1T'-tantalum ditelluride (C2/m), (100) plane strained biaxially by +1.5% by r²SCAN+D3(BJ) => calculated VBM–CBM gap 0.00 eV [measured: unstrained TaTe2 (C2/m): band gap 0 eV (metallic, no gap)]